First-principles data

r²SCAN run on In2MgPd (space group No. 63) finished: energy above hull = 0.0 meV/atom, cohesive energy = 3.09 eV/atom, states at Fermi level = 0.29 per eV per atom, unenhanced Sommerfeld coefficient = 2.76 mJ/(mol K²), density = 7.37 g/cm³
r²SCAN run on InLiPdSc (space group No. 216) finished: energy above hull = 0.0 meV/atom, cohesive energy = 3.71 eV/atom, states at Fermi level = 0.71 per eV per atom, unenhanced Sommerfeld coefficient = 6.64 mJ/(mol K²), density = 6.50 g/cm³
r²SCAN run on CuNi2Rh (space group No. 123) finished: energy above hull = 41 meV/atom, cohesive energy = 4.62 eV/atom, states at Fermi level = 0.62 per eV per atom, unenhanced Sommerfeld coefficient = 5.80 mJ/(mol K²), density = 10.07 g/cm³
r²SCAN run on FeNiTi2 (space group No. 123) finished: energy above hull = 21 meV/atom, cohesive energy = 4.96 eV/atom, states at Fermi level = 0.92 per eV per atom, unenhanced Sommerfeld coefficient = 8.64 mJ/(mol K²), density = 6.55 g/cm³
r²SCAN+U run on Ba2SrFeO6 (space group Fm-3m) finished: energy above hull = 109 meV/atom, states at Fermi level = 0.51 per eV per atom, unenhanced Sommerfeld coefficient = 12.1 mJ/(mol K²), density = 5.71 g/cm³
r²SCAN run on Pd5Sn4Sr2 (space group No. 69) finished: energy above hull = 69 meV/atom, cohesive energy = 4.03 eV/atom, states at Fermi level = 0.57 per eV per atom, unenhanced Sommerfeld coefficient = 14.7 mJ/(mol K²), density = 7.69 g/cm³, formation energy with spin-orbit coupling = -0.652 eV/atom
r²SCAN run on B2Co8NiSi4 (space group No. 121) finished: energy above hull = 2 meV/atom, cohesive energy = 5.26 eV/atom, states at Fermi level = 0.28 per eV per atom, unenhanced Sommerfeld coefficient = 9.9 mJ/(mol K²), density = 7.34 g/cm³
r²SCAN run on FeLaSc2 (space group No. 123) finished: energy above hull = 141 meV/atom, cohesive energy = 4.08 eV/atom, states at Fermi level = 1.29 per eV per atom, unenhanced Sommerfeld coefficient = 12.12 mJ/(mol K²), density = 5.00 g/cm³
r²SCAN run on BNi4Yb (space group No. 191) finished: energy above hull = 0.0 meV/atom, cohesive energy = 4.86 eV/atom, states at Fermi level = 1.06 per eV per atom, unenhanced Sommerfeld coefficient = 15.00 mJ/(mol K²), density = 9.65 g/cm³
r²SCAN run on Mg3Au5 (space group P4/mmm) finished: energy above hull = 3 meV/atom, cohesive energy = 3.29 eV/atom, states at Fermi level = 0.28 per eV per atom, unenhanced Sommerfeld coefficient = 5.28 mJ/(mol K²), density = 12.54 g/cm³, formation energy with spin-orbit coupling = -0.511 eV/atom
r²SCAN run on Fe2C (space group Pnnm) finished: energy above hull = 199 meV/atom, cohesive energy = 5.45 eV/atom, states at Fermi level = 0.53 per eV per atom, unenhanced Sommerfeld coefficient = 3.72 mJ/(mol K²), density = 7.24 g/cm³; vs measured: Fe2C (phase not stated): density = 7.185 g/cm³ (X-ray)
r²SCAN run on Ca2PtZn (space group No. 11) finished: energy above hull = 0.0 meV/atom, cohesive energy = 3.54 eV/atom, states at Fermi level = 0.53 per eV per atom, unenhanced Sommerfeld coefficient = 5.00 mJ/(mol K²), density = 5.81 g/cm³, formation energy with spin-orbit coupling = -0.689 eV/atom
r²SCAN run on As4SSc5 (space group No. 71) finished: energy above hull = 3 meV/atom, cohesive energy = 5.18 eV/atom, states at Fermi level = 0.20 per eV per atom, unenhanced Sommerfeld coefficient = 4.8 mJ/(mol K²), density = 4.63 g/cm³
r²SCAN run on cementite-type CCr3 finished: energy above hull = 113 meV/atom, cohesive energy = 4.41 eV/atom, states at Fermi level = 0.60 per eV per atom, unenhanced Sommerfeld coefficient = 5.68 mJ/(mol K²), density = 7.16 g/cm³
r²SCAN run on Ag4Au3Sn (space group No. 71) finished: energy above hull = 77 meV/atom, cohesive energy = 3.13 eV/atom, states at Fermi level = 0.30 per eV per atom, unenhanced Sommerfeld coefficient = 5.68 mJ/(mol K²), density = 12.98 g/cm³, formation energy with spin-orbit coupling = 0.000 eV/atom
r²SCAN run on Ga3RhRu2 (space group No. 65) finished: energy above hull = 2 meV/atom, cohesive energy = 4.92 eV/atom, states at Fermi level = 0.53 per eV per atom, unenhanced Sommerfeld coefficient = 7.44 mJ/(mol K²), density = 10.57 g/cm³
r²SCAN run on In2Ni2Y (space group No. 129) finished: energy above hull = 129 meV/atom, cohesive energy = 3.97 eV/atom, states at Fermi level = 0.69 per eV per atom, unenhanced Sommerfeld coefficient = 8.10 mJ/(mol K²), density = 7.51 g/cm³
r²SCAN run on InRh2Y2 (space group No. 71) finished: energy above hull = 9 meV/atom, cohesive energy = 5.15 eV/atom, states at Fermi level = 0.56 per eV per atom, unenhanced Sommerfeld coefficient = 6.65 mJ/(mol K²), density = 7.79 g/cm³
r²SCAN run on In4Rb (space group No. 139) finished: energy above hull = 0.0 meV/atom, cohesive energy = 2.31 eV/atom, states at Fermi level = 0.28 per eV per atom, unenhanced Sommerfeld coefficient = 3.25 mJ/(mol K²), density = 5.84 g/cm³
r²SCAN run on PtRbSi (space group No. 64) finished: energy above hull = 0.0 meV/atom, cohesive energy = 4.27 eV/atom, states at Fermi level = 0.23 per eV per atom, unenhanced Sommerfeld coefficient = 1.62 mJ/(mol K²), density = 5.88 g/cm³, formation energy with spin-orbit coupling = -0.553 eV/atom
r²SCAN run on stannite-type CZTSe (Cu2ZnSnSe4) finished: energy above hull = 9 meV/atom, cohesive energy = 3.30 eV/atom, states at Fermi level = 0.004 per eV per atom, unenhanced Sommerfeld coefficient = 0.072 mJ/(mol K²), density = 5.63 g/cm³, formation energy with spin-orbit coupling = -0.469 eV/atom; vs measured: density = 5.675 g/cm³ (stannite, 300 K, X-ray); Cu2ZnSnSe4 (I-4): formation enthalpy = -392 kJ/mol (calorimetry of direct synthesis from the elements)
r²SCAN run on BaTa4O6 (space group P4/mmm) finished: energy above hull = 18 meV/atom, cohesive energy = 7.30 eV/atom, states at Fermi level = 0.17 per eV per atom, unenhanced Sommerfeld coefficient = 4.5 mJ/(mol K²), density = 11.1 g/cm³, formation energy with spin-orbit coupling = -2.666 eV/atom
r²SCAN run on AgAuTeS3 (space group P21/m) finished: energy above hull = 18 meV/atom, cohesive energy = 2.98 eV/atom, states at Fermi level = 0.012 per eV per atom, unenhanced Sommerfeld coefficient = 0.18 mJ/(mol K²), density = 6.26 g/cm³, formation energy with spin-orbit coupling = -0.081 eV/atom
r²SCAN+rVV10 run on VS4I (space group P-1) finished: energy above hull = 20 meV/atom, cohesive energy = 3.65 eV/atom, states at Fermi level = 0.31 per eV per atom, unenhanced Sommerfeld coefficient = 4.44 mJ/(mol K²), density = 3.39 g/cm³, formation energy with spin-orbit coupling = -0.531 eV/atom